{"compound": "MnFe5", "space_group": "F-43m", "system": "double counting: fixed, bands: r2scan, kelvin: 600", "method": "r2SCAN+DMFT at 600 K with a fixed double counting", "magnetic ions' share of the states at the poorer edge of the gap by DMFT, taken as 0 if there is no gap or a wide band sets it [%]": 0.00, "mean lasting moment of the Mn atoms by DMFT [μB]": 2.68}
{"compound": "Ga2(HPO3)3", "space_group": "P63/m", "method": "HSE06 hybrid DFT", "calculated band gap [eV]": 7.54}
{"compound": "Y3GeTe2", "space_group": "C2/c", "method": "r2SCAN+rVV10", "absorption of a small sphere in water (400 to 700 nm) [μm²/μm³]": 13, "absorption of a small sphere in water (700 to 1350 nm) [μm²/μm³]": 10}
{"compound": "type-I clathrate Si", "space_group": "Pm-3n", "system": "(110) surface plane, terminated by Si over Si and 2 Si, from the bulk band edges", "method": "r2SCAN meta-GGA", "surface electron affinity [eV]": 4.22, "lab value": "Si (Fd-3m): surface electron affinity = 4.05 eV (bulk)"}
{"compound": "Bi2TeO6", "space_group": "Aea2", "method": "HSE06 hybrid DFT", "calculated band gap [eV]": 2.75}
{"compound": "BaLaCrO4", "space_group": "I4mm", "method": "r2SCAN+U and HSE06", "elastic constant (C11) [GPa]": 265, "elastic constant (C12) [GPa]": 76.9, "elastic constant (C13) [GPa]": 89.8, "elastic constant (C33) [GPa]": 252, "elastic constant (C44) [GPa]": 64.2, "elastic constant (C66) [GPa]": 78.9}
{"compound": "HfMoSi4C6", "space_group": "Pmm2", "method": "DFT-LDA", "calculated band gap [eV]": 0.00}
{"compound": "amorphous W70Al30 alloy", "method": "r2SCAN meta-GGA", "remark": "a learned potential made the glass; some cells are partly ordered", "Kubo-Greenwood resistivity at 300 K [μΩ cm]": 190}
{"compound": "RbAu(SO4)2", "space_group": "C2/m", "method": "r2SCAN meta-GGA", "electron mass (along b) [m_e]": 0.74}
{"compound": "YRu2IrC", "space_group": "P4/mmm", "method": "r2SCAN meta-GGA", "elastic constant (C11) [GPa]": 436, "elastic constant (C12) [GPa]": 131, "elastic constant (C13) [GPa]": 138, "elastic constant (C33) [GPa]": 483, "elastic constant (C44) [GPa]": 125, "elastic constant (C66) [GPa]": 127}
{"compound": "Mg3Si9B36C", "space_group": "R3m", "method": "r2SCAN with spin–orbit coupling", "remark": "The undoped crystal's own electrons and holes change the coefficient by 10 μV/K or more up to 10¹⁸ per cm³ at 900 K, and the second set's often at heavier doping and lower temperature too. Those values hang on the gap, and on giving electrons and holes the same relaxation time. r2SCAN usually makes a gap too narrow. HSE06 gives these bands a gap of 1.64 eV", "undoped Seebeck coefficient (a, 600 K) [μV/K]": -488, "undoped Seebeck coefficient (a, 900 K) [μV/K]": -360, "undoped Seebeck coefficient (c, 600 K) [μV/K]": -453, "undoped Seebeck coefficient (c, 900 K) [μV/K]": -342}
{"compound": "TiWVC3", "space_group": "P3m1", "method": "RPA@r2SCAN", "formation energy [eV per atom]": -0.46}
{"compound": "Mn2Pt9Sn", "space_group": "P4/mmm", "method": "r2SCAN meta-GGA", "states at Fermi level with spin-orbit coupling [per eV per atom]": 0.70}
{"compound": "RbK2GdTa2O8", "space_group": "P-3m1", "method": "r2SCAN meta-GGA", "nearest neighbours (Ta–O) [Å]": 1.80, "nearest neighbours (Gd–O) [Å]": 2.29, "nearest neighbours (K–O) [Å]": 2.50, "nearest neighbours (Rb–O) [Å]": 3.09}
{"compound": "ZnIn2TeSe3", "space_group": "P1", "system": "Te monovacancy", "method": "r2SCAN+rVV10 with HSE06 band edges", "zero phonon line (electron capture at charge +2) [eV]": 1.08, "classical barrier to nonradiative capture (electron capture at charge +2) [eV]": 0.00}
{"compound": "ZrP2", "space_group": "Pnma", "method": "r2SCAN with spin–orbit coupling", "remark": "The undoped crystal's own electrons and holes change the coefficient by 10 μV/K or more up to 10²¹ per cm³ at 300 K, up to 10²¹ at 600 K and up to 10²¹ at 900 K, and the second set's often at heavier doping and lower temperature too. Those values, of which some even have their sign reversed, hang on the overlap, and on giving electrons and holes the same relaxation time. r2SCAN can close a real gap. HSE06 gives these bands no gap", "undoped Seebeck coefficient with scattering by density of states (600 K) [μV/K]": 9, "undoped Seebeck coefficient with scattering by density of states (900 K) [μV/K]": 12}
{"compound": "Sr3P6O6N8", "space_group": "P-3", "system": "O 1s core level", "method": "HSE06 hybrid DFT", "binding energy from the valence band top [eV]": 528.66}
{"compound": "LiMnCr2F8", "space_group": "Cmm2", "method": "r2SCAN+U", "formation energy [eV per atom]": -2.96}
{"compound": "Fe2AlO2(BO3)", "space_group": "Pbam", "method": "r2SCAN+U", "density [g/cm³]": 4.48, "energy above competing phases [meV/atom]": 1}
{"compound": "C10H10Cl6N2O2U", "space_group": "P-1", "method": "r2SCAN+rVV10", "elastic constant (C11) [GPa]": 21.3, "elastic constant (C12) [GPa]": 9.5, "elastic constant (C13) [GPa]": 10.6, "elastic constant (C22) [GPa]": 24.2, "elastic constant (C23) [GPa]": 14.7, "elastic constant (C33) [GPa]": 17.7}
{"compound": "Mg14MnBi", "space_group": "Amm2", "method": "r2SCAN meta-GGA", "mean Bader basin volume (Mg) [Å³]": 17.5, "mean Bader basin volume (Mn) [Å³]": 49.4, "mean Bader basin volume (Bi) [Å³]": 47.5}
{"compound": "SrGeTeO6", "space_group": "P312", "method": "r2SCAN+rVV10", "bulk modulus [GPa]": 116}
{"compound": "Sr3Fe2RuO9", "space_group": "P4/mmm", "method": "r2SCAN+U", "states at the Fermi level per eV per atom of its element (Sr 4d)": 0.002, "states at the Fermi level per eV per atom of its element (Fe 3d)": 0.11, "states at the Fermi level per eV per atom of its element (Ru 4d)": 0.027, "states at the Fermi level per eV per atom of its element (O 2p)": 0.070}
{"compound": "TaV2N", "space_group": "C2/m", "method": "rev-vdW-DF2", "lowest optical phonon at the zone centre (negative if imaginary) [cm⁻¹]": 166.0}
{"compound": "YRhPd4", "space_group": "Cmmm", "method": "r2SCAN meta-GGA", "colour CIELAB (L*)": 82, "colour CIELAB (a*)": 1, "colour CIELAB (b*)": 1, "colour CIELAB (C*)": 2}
{"compound": "Cs3Te2S", "space_group": "P-62m", "method": "r2SCAN+rVV10", "nearest neighbours (S–S) [Å]": 2.12, "nearest neighbours (Te–Te) [Å]": 2.79, "nearest neighbours (Cs–S) [Å]": 3.46}
{"compound": "CrSn2", "space_group": "Fddd", "method": "r2SCAN meta-GGA", "log moment slope with log volume": 0.91, "hydrostatic bulk modulus [GPa]": 55.5}
{"compound": "SrMgAl3", "space_group": "I-4m2", "method": "HSE06 hybrid DFT", "density of states within about 0.2 eV of the Fermi level [states/eV per atom]": 0.226}
{"compound": "ZnBeF4", "space_group": "I-4", "method": "r2SCAN meta-GGA", "mean Bader basin volume (Zn) [Å³]": 11.5, "mean Bader basin volume (Be) [Å³]": 1.3, "mean Bader basin volume (F) [Å³]": 17.1}
{"compound": "Ta2MoN3", "space_group": "P-62m", "method": "DFT (PBEsol)", "elastic constant C33 [GPa]": 650.0, "elastic constant C44 [GPa]": 163.5, "Poisson's ratio (Hill average)": 0.312, "longitudinal speed of sound in a polycrystal [km/s]": 6.460, "transverse speed of sound in a polycrystal [km/s]": 3.374, "elastic Debye temperature [K]": 505.0}
{"compound": "A15 Nb", "method": "MACE-MPA-0 (machine-learned potential)", "volume [Å³ per atom]": 18.8, "lab value": "Nb (Im-3m): volume = 17.98 Å³/atom (diffraction)"}
{"compound": "DyAgSb2", "space_group": "P4/nmm", "method": "r2SCAN meta-GGA", "states at the Fermi level per eV per atom of its element (Dy 5d)": 0.22, "states at the Fermi level per eV per atom of its element (Ag 4d)": 0.058, "states at the Fermi level per eV per atom of its element (Sb 5s)": 0.027, "states at the Fermi level per eV per atom of its element (Sb 5p)": 0.37}